DFT results

1. Cu2ZnSnS4 (Pmn21), Fe on Sn's site, in the growth that favours it most: r2SCAN with HSE06 band edges formation energy (charge 0, Fermi level at VBM) 1.06 eV, formation energy (charge -1, Fermi level at VBM) 1.16 eV, formation energy (charge -2, Fermi level at VBM) 2.96 eV
2. SiO<sub>2</sub>-B<sub>2</sub>O<sub>3</sub>-P<sub>2</sub>O<sub>5</sub> glass (28 mol% B<sub>2</sub>O<sub>3</sub> and 11.9 mol% P<sub>2</sub>O<sub>5</sub>, balance SiO<sub>2</sub>): r2SCAN with HSE06's shift (remark: a learned potential made the glass) calculated Tauc bandgap E<sub>g</sub> 7.499 eV, refractive index (633 nm) 1.466
3. Li3TaO4 (C2/m): DFT-r2SCAN average volume per atom 9 Å³ per atom; vs experiment: Li3TaO4 (C2/c): volume = 9.43 Å³/atom (293 K, diffraction)
4. Nb3Mo5 (Imm2): DFT-r2SCAN mean Bader effective charge Q<sub>B</sub> of Nb 0.55 e, mean Bader effective charge Q<sub>B</sub> of Mo -0.33 e
5. Ba4FeTi2O10 (Cmce): r2SCAN+U shifted to the HSE06 gap direct absorption onset at α = 1 μm⁻¹ 3.73 eV, calculated energy difference ΔE (absorption onset minus band gap) 0.45 eV, direct absorption onset at α = 10 μm⁻¹ 3.86 eV, 589 nm absorption coefficient due to k-conserving transitions 0.00 per μm, ideal solar cell efficiency for a 0.5 μm thick absorber with direct absorption only 0.5 %
6. ScOF (P2<sub>1</sub>/m, #11): DFT-r2SCAN average volume per atom 11 Å³ per atom; vs experiment: ScOF (P21/c): volume = 11.46 Å³/atom (diffraction)
7. Y-Cr-Sn compound Y<sub>2</sub>Cr<sub>3</sub>Sn<sub>5</sub> (P4/mmm, #123): DFT-r2SCAN (remark: the magnetic order is undecided) magnetic moment per atom 0.5 μB/atom
8. MgSnF<sub>6</sub> (magnesium tin fluoride) (R-3, #148), negative charge carriers (e⁻): r2SCAN + SOC S at carrier concentration 1e+18 cm⁻³ and T = 900 K -586 uV/K, S at carrier concentration 1e+19 cm⁻³ and T = 900 K -388 uV/K, S at carrier concentration 1e+20 cm⁻³ and T = 900 K -199 uV/K, S at carrier concentration 1e+21 cm⁻³ and T = 900 K -62 uV/K